When Y2Cu2Sn intermetallic (#65) is calculated with DFT-r2SCAN, the bulk modulus is 79 GPa.
We ran DFT-r2SCAN on NiZn5 intermetallic (#189) and found that its wavelength (dip in reflectance) is 630 nm and its reflectance (dip in reflectance) is 44 %.
We ran r2SCAN with HSE06 band edges on Ge on Se's site in Al2GeSe (I-42d) (remark: further charges may be stable) and found that its unpaired electrons (charge -1) is 1 and its unpaired electrons (charge -2) is 0.00.
When Rb2TlPaBr8 (rubidium thallium protactinium bromide) (#10) is calculated with r2SCAN+rVV10, the mean Bader basin volume (Rb) is 29.4 Å³, the mean Bader basin volume (Tl) is 34.6 Å³, the mean Bader basin volume (Pa) is 19.0 Å³ and the mean Bader basin volume (Br) is 42.2 Å³.
We ran r2SCAN+rVV10 with HSE06 band edges on V_P in Ba3In2P4 (barium indium phosphide) (#15) (Wyck. 8f, x/a = 0.16, y/b = 0.09, z/c = 0.57) and found that its zero phonon line (hole capture at charge 0) is 0.94 eV, its relaxation energy (hole capture at charge 0) is 0.35 eV, its mean phonon energy (hole capture at charge 0) is 22 meV, its lower bound on the Huang Rhys factor (hole capture at charge 0) is 16.1, its classical barrier to nonradiative capture (hole capture at charge 0) is 0.25 eV and its emission peak if radiative (hole capture at charge 0) is 0.59 eV.
We ran r2SCAN+rVV10 on Sc2CF2 (#166) and found that its highest phonon frequency is 721 cm-1, its highest longitudinal phonon frequency at gamma is 720 cm-1, its mean phonon frequency is 331 cm-1, its Debye temperature of the mean phonon frequency is 635 K, its widest phonon gap is 0 cm-1 and its zero point energy is 61.5 meV/atom.
When YCu6O8 (yttrium copper oxide) (#225) is calculated with DFT-r2SCAN, the Curie Weiss temperature is -143 K.
When Al_In in Mg6In2N (magnesium indium nitride) (#123) (1/8 substitution) is calculated with OFR2 (remark: doubtful: it includes the strain energy of another functional's geometry), the substitution energy is 0.4 eV.
When Ba2WGaO6 (barium tungsten gallium oxide) (#225) is calculated with DFT-PBEsol, the formation energy is -2.5 eV/atom.
We ran DFT-PBEsol on TiPdSi (Pnma) and found that its formation energy is -0.9 eV/atom.
When Ti_V in Hf2Nb2VC5 (hafnium niobium vanadium carbide) (#160) (1/4 substitution) is calculated with DFT-r2SCAN, the lattice constant a is 3.182 Å, the lattice constant c is 38.74 Å, the mean distance from the doped site to its 6 nearest neighbours is 2.193 Å and the change in volume per atom is 0.565 %.
We ran DFT-r2SCAN on PmSmTb2N4 (promethium samarium terbium nitride) (#10) (remark: 4f levels left out) and found that its energy above hull is 9 meV/atom and its density is 8.87 g/cm³.
When Mn(H2SO4)2(HSO4)2 (#14) is calculated with r2SCAN+U+rVV10, the elastic constant (C46) is -4.3 GPa.
We ran DFT-r2SCAN on the (001) surface of clinopyroxene MgGeO3 (C2/c) (ending in O over 2 O) and found that its calculated gap at face is 2.90 eV.
We ran DFT-HSE06 on the (001) surface of PbAlO(BO3) (Pnma) (ending in O over Pb, B, 2 O, O and 2 Al, from the bulk band edges) and found that its surface ionization energy is 7.7 eV.
We ran r2SCAN+U on Sr3Ni2O6 (strontium nickel oxide) (#167) (calculated at 600 K) and found that its lattice thermal conductivity is 2.6 W/(m K), its isotopically pure lattice thermal conductivity is 2.6 W/(m K), its lattice thermal conductivity in 100 nm grains is 2.2 W/(m K), its lattice thermal diffusivity is 0.84 mm²/s, its isochoric heat capacity is 3.08 MJ/(m³ K) and its heat capacity weighted anharmonic linewidth percent of frequency is 5.5.
When ScIr3B4 (scandium iridium boride) (#176) is calculated with DFT-r2SCAN, the states at Fermi level with spin-orbit coupling is 0.10 per eV per atom and the cohesive energy with spin-orbit coupling is 6.61 eV/atom.
When PtF4 (platinum fluoride) (#64) is calculated with r2SCAN+rVV10, the hole mass (along a) is 3.8 m_e and the hole mass (along c) is 8.0 m_e.
We ran GW (G0W0@r2SCAN) on MgCdZn2Se4 (magnesium cadmium zinc selenide) (#38) and found that its calculated band gap is 2.5 eV.
We ran DFT-PBEsol on zinc-blende InP (#216) ([001], [110] shear strain component = +3.6%) and found that its lowest optical phonon at the zone centre (negative if imaginary) is 291.8 cm⁻¹.
We ran DFT-r2SCAN on CsCN7(110) (#19) (N-terminated, with N (out of CsN), 2 N (out of CN4), 2 N (out of 3 N), C, CsN, N (out of 3 N), CN2 (out of CN4), Cs (out of CsN), N and N beneath) and found that its outer atoms move out from slab middle (N) is -0.14 Å.
We ran the study of a defect (r2SCAN, along one configuration coordinate) on O on S's site in Li3PaS4 (P2/c) and found that its width of the defect's emission band at half its height, at 300 K is 0.42 eV and its defect's Huang-Rhys factor is 15.1.
When the (211) face of MnGa4 intermetallic (#229) (MnGa2-terminated, with 2 Ga beneath) is calculated with DFT-r2SCAN, the work function is 4.4 eV.
When VO (vanadium oxide) (#59) is calculated with DFT-r2SCAN, the density is 5.71 g/cm³, the energy above competing phases is 34 meV/atom and the cohesive energy is 5.97 eV/atom. Measurements on VO (Fm-3m) find a density of 5.76 g/cm³ (288 to 298 K). Measurements on VO (cubic, Fm-3m) find a cohesive energy of 6.1555 eV per atom (0 K).
We ran DFT-r2SCAN on La2ScSi2 (lanthanum scandium silicide) (#127) and found that its elastic constant (C11) is 116 GPa, its elastic constant (C12) is 37.9 GPa, its elastic constant (C13) is 52.3 GPa, its elastic constant (C33) is 124 GPa, its elastic constant (C44) is 67.6 GPa and its elastic constant (C66) is 44.5 GPa.
We ran DFT-PBEsol on K2GeBr4 (#12) (under biaxial strain of -1% in the (001) plane) and found that its lowest optical phonon at the zone centre (negative if imaginary) is 26.20 cm⁻¹, its mean electronic relative permittivity is 4.146 and its long-wavelength refractive index (mean over directions) is 2.036.
We ran DFT-r2SCAN on La2Pd4GaSn3 intermetallic (#115) and found that its electrons per atom (filled shells, La 5d) is 2.0, its band centre from the Fermi level (filled shells, La 5d) is -2.14 eV, its electrons per atom (filled shells, La 4f) is 0.1, its band centre from the Fermi level (filled shells, La 4f) is -1.70 eV, its electrons per atom (filled shells, Pd 4d) is 9.3 and its band centre from the Fermi level (filled shells, Pd 4d) is -3.34 eV.
We ran DFT-r2SCAN on Pd4S (palladium sulfide) (#114) (uniaxial [110] strain of +2%) and found that its lowest optical phonon at the zone centre (negative if imaginary) is 50.47 cm⁻¹.
When Nb2FeGe2 (niobium iron germanide) (#12) is calculated with DFT-r2SCAN, the electrons per atom (filled shells, Ge 4p) is 2.9 and the band centre from the Fermi level (filled shells, Ge 4p) is -4.14 eV.
When TaCo4Zn intermetallic (#216) is calculated with DFT-r2SCAN, the density is 10.9 g/cm³.
When rutile PtO2 (#136) is calculated with DFT-r2SCAN, the states at the Fermi level per eV per atom of its element (Pt 5d) is 0.46 and the states at the Fermi level per eV per atom of its element (O 2p) is 0.13.
When 4H-SnS2 (under biaxial strain of +2% in the (0001) plane) is calculated with rev-vdW-DF2, the lowest optical phonon at the zone centre (negative if imaginary) is 28.32 cm⁻¹, the mean lattice thermal conductivity at 300 K is 6.997 W/(m K), the lattice thermal conductivity across the c axis at 300 K is 9.587 W/(m K), the lattice thermal conductivity along the c axis at 300 K is 1.818 W/(m K) and the mean lattice thermal conductivity at 300 K with a single isotope of each element is 7.105 W/(m K). In the lab, SnS2 (P-3m1) shows a thermal conductivity of 3.45 W/(m K) (nanostructure, 16 nm, in the basal plane, 295 K, microfabricated thermoelectric measurement platform).